Simulation summary

Task: estimate the r²SCAN+rVV10 result for monoclinic PbBiO5N [Cm, No. 8].
Answer: volume 14.3 Å³/atom

Task: estimate the DFT (PBEsol) result for cubic ordered Rb0.5K0.5F [Fm-3m, No. 225].
Answer: formation energy -2.64 eV/atom

Q: What does r²SCAN+rVV10 give for monoclinic AlBiS [C2/m, No. 12]?
A: The colour CIELAB (L*) is 75, the colour CIELAB (a*) is -6, the colour CIELAB (b*) is 15 and the colour CIELAB (C*) is 17.

Task: estimate the HISS+SOC result for tetragonal Al4AuRh3 [P4/mmm, No. 123].
Answer: density of states within about 0.2 eV of the Fermi level 0.180 states/eV per atom

Task: estimate the r²SCAN+rVV10 shifted to the HSE06 gap result for tetragonal ordered Ba0.75Sr0.25S [P4/mmm, No. 123].
Answer: refractive index at long wavelengths 2.10, electronic permittivity 4.39, refractive index at 589 nm 2.19, birefringence at long wavelengths 0.000, birefringence at 589 nm 0.000 and Abbe number 15

Q: What does r2SCAN meta-GGA give for orthorhombic Pt5Ni [Cmmm, No. 65]?
A: The plasma frequency is 5.55 eV, the rms Fermi velocity is 4.15 ×10⁵ m/s, the resistivity times mean free path is 7.70 ×10⁻¹⁶ Ω m², the lowest plasma frequency is 5.03 eV, the highest plasma frequency is 6.12 eV and the resistivity times mean free path along best axis is 6.59 ×10⁻¹⁶ Ω m².

Q: What does r2SCAN meta-GGA give for cubic strontium samarium oxide (SrSm2O4) [Fd-3m, No. 227]?
A: The volume is 17.9 Å³/atom.

Task: estimate the r²SCAN+rVV10 result for Cs2PdI3Br [Amm2].
Answer: mean Bader charge (Cs) 0.83 e, mean Bader charge (Pd) 0.24 e, mean Bader charge (I) -0.44 e and mean Bader charge (Br) -0.58 e

Q: What does r2SCAN meta-GGA give for monoclinic Rb2Se2O7 [C2/c, No. 15]?
A: The elastic constant (C11) is 41.1 GPa, the elastic constant (C12) is 11.7 GPa, the elastic constant (C13) is 14.1 GPa, the elastic constant (C22) is 45.0 GPa, the elastic constant (C23) is 11.2 GPa and the elastic constant (C33) is 44.3 GPa.

Q: What does HSE06 hybrid DFT give for Na3Sm2YS6 [C2/m] (remark: 4f levels left out)?
A: The calculated band gap is 3.16 eV.

Task: estimate the r²SCAN+rVV10 result for monoclinic YTaO4(001) on top of sulvanite-type Cu3VSe4(110).
Answer: work of separation 0.853 J/m², shortest distance across 1.87 Å and interface dipole 0.201 eV

Q: What does HSE06 hybrid DFT give for Ag3PS4 [P-43m]?
A: The calculated band gap is 0.94 eV.
In the lab, Ag3PS4 (Pmn21) shows a band gap of 2.43 eV (powder, diffuse reflectance).

Task: estimate the r2SCAN meta-GGA result for tetragonal SnPt4 [I4/m, No. 87].
Answer: colour CIELAB (L*) 82, colour CIELAB (a*) -1, colour CIELAB (b*) 8 and colour CIELAB (C*) 8

Q: What does PET-OMAD-S (machine-learned potential) give for orthorhombic Ga4Ca2Sr [Immm, No. 71] (biaxially strained by +1.2% in the (001) plane)?
A: The lowest optical phonon at the zone centre (negative if imaginary) is 66.27 cm⁻¹.

Q: What does r²SCAN+rVV10 give for Cmcm Sr2Ta2O7(010) on Fd-3m Si(100), fit 4?
A: The work of separation is 1.15 J/m², the shortest distance across is 1.70 Å and the interface dipole is -1.36 eV.

Task: estimate the r²SCAN+U result for monoclinic Ga4MnO8 [C2/m, No. 12].
Answer: vibrational free energy (50 K) 75 meV/atom, vibrational free energy (100 K) 74 meV/atom, vibrational free energy (200 K) 67 meV/atom, vibrational free energy (298 K) 54 meV/atom, vibrational free energy (600 K) -22 meV/atom and vibrational free energy (1000 K) -177 meV/atom

Q: What does DFT (PBEsol) give for rhombohedral Mn2Ag2NiO6 [R-3, No. 148] (remark: not the ground state)?
A: The magnetic moment is 0.73 μB/atom.

Q: What does HSE06 hybrid DFT give for rhombohedral ReV3Ta2 [R-3m, No. 166] (remark: without LO-TO splitting)?
A: The highest zone-center phonon is 429 cm-1.

Q: What does r2SCAN meta-GGA give for MgTiAs2O8 [Cmm2]?
A: The electronic permittivity by r2SCAN is 4.74.

Task: estimate the r2SCAN meta-GGA result for orthorhombic GaAc3Si3 [Imm2, No. 44].
Answer: nearest neighbours (Si–Si) 2.47 Å, nearest neighbours (Ga–Si) 2.48 Å and nearest neighbours (Ac–Si) 3.27 Å

Task: estimate the r2SCAN meta-GGA result for the (210) surface of Heusler LiNi2Ge [Fm-3m] (no spin).
Answer: work function 3.85 eV

Q: What does DFT (PBEsol) give for tetragonal Hf3MgN4 [I4/mmm, No. 139]?
A: The volume is 11.1 Å³/atom.

Q: What does r²SCAN+rVV10 give for rhombohedral ordered Cs0.25Rb0.75HgBr3 [R32, No. 155]?
A: The electrons per atom (filled shells, Cs 5p) is 6.0, the band centre from the valence band top (filled shells, Cs 5p) is -6.78 eV, the electrons per atom (filled shells, Rb 4p) is 6.0, the band centre from the valence band top (filled shells, Rb 4p) is -9.10 eV, the electrons per atom (filled shells, Hg 5d) is 10 and the band centre from the valence band top (filled shells, Hg 5d) is -5.58 eV.

Task: estimate the DFT-LDA result for tetragonal Ga2Ru3W [P4/mmm, No. 123].
Answer: density of states within about 0.4 eV of the Fermi level 0.586 states/eV per atom

Q: What does r2SCAN meta-GGA give for tetragonal ordered Zr0.5Ti1.5Ru [P4/mmm, No. 123]?
A: The elastic constant (C11) is 334 GPa, the elastic constant (C12) is 84.7 GPa, the elastic constant (C13) is 96.3 GPa, the elastic constant (C33) is 231 GPa, the elastic constant (C44) is 77.5 GPa and the elastic constant (C66) is 65.8 GPa.

Q: What does r²SCAN+rVV10 give for monoclinic Bi2Ba2S5 [C2/m, No. 12]?
A: The field gradient Vzz (Ba) is 4.27 ×10²¹ V/m², the field gradient's asymmetry (Ba) is 0.33, the quadrupole coupling size (Ba) is 24.3 MHz, the highest NQR line (Ba) is 12.4 MHz, the field gradient Vzz (Bi) is 17.0 ×10²¹ V/m² and the field gradient's asymmetry (Bi) is 0.40.

Task: estimate the r²SCAN+U result for triclinic SnFe2LaO6 [P1, No. 1].
Answer: net spin moment (with spin-orbit coupling) 1.00 μB per formula unit

Task: estimate the r2SCAN meta-GGA result for rhombohedral Ni9Hf2Y [R-3m, No. 166].
Answer: mean Bader basin volume (Y) 13.8 Å³, mean Bader basin volume (Hf) 13.6 Å³ and mean Bader basin volume (Ni) 13.1 Å³

Task: estimate the r2SCAN meta-GGA result for tetragonal Al2BaGe2 [I4/mmm, No. 139].
Answer: plasma frequency 6.25 eV, rms Fermi velocity 12.1 ×10⁵ m/s, resistivity times mean free path 16.3 ×10⁻¹⁶ Ω m², lowest plasma frequency 1.80 eV, highest plasma frequency 7.54 eV and resistivity times mean free path along best axis 11.4 ×10⁻¹⁶ Ω m²

Q: What does r2SCAN meta-GGA give for tetragonal ordered BaGa2Sn0.5Ge1.5 [P-4m2, No. 115]?
A: The electrons per atom (filled shells, Sn 5s) is 1.4, the band centre from the Fermi level (filled shells, Sn 5s) is -7.40 eV, the electrons per atom (filled shells, Sn 5p) is 2.8, the band centre from the Fermi level (filled shells, Sn 5p) is -3.35 eV, the electrons per atom (filled shells, Ge 4s) is 1.4 and the band centre from the Fermi level (filled shells, Ge 4s) is -8.59 eV.

Q: What does r²SCAN+rVV10 give for tetragonal BaLi2CsBr5 [P4/mmm, No. 123]?
A: The field gradient Vzz (Cs) is 4.25 ×10²¹ V/m², the field gradient's asymmetry (Cs) is 0.00, the quadrupole coupling size (Cs) is 0.353 MHz, the highest NQR line (Cs) is 0.076 MHz, the field gradient Vzz (Li) is 0.011 ×10²¹ V/m² and the field gradient's asymmetry (Li) is 0.00.

Q: What does r2SCAN meta-GGA give for tetragonal Pd3NiY2Ge4 [P-4m2, No. 115]?
A: The states at the Fermi level is 0.55 per eV per atom.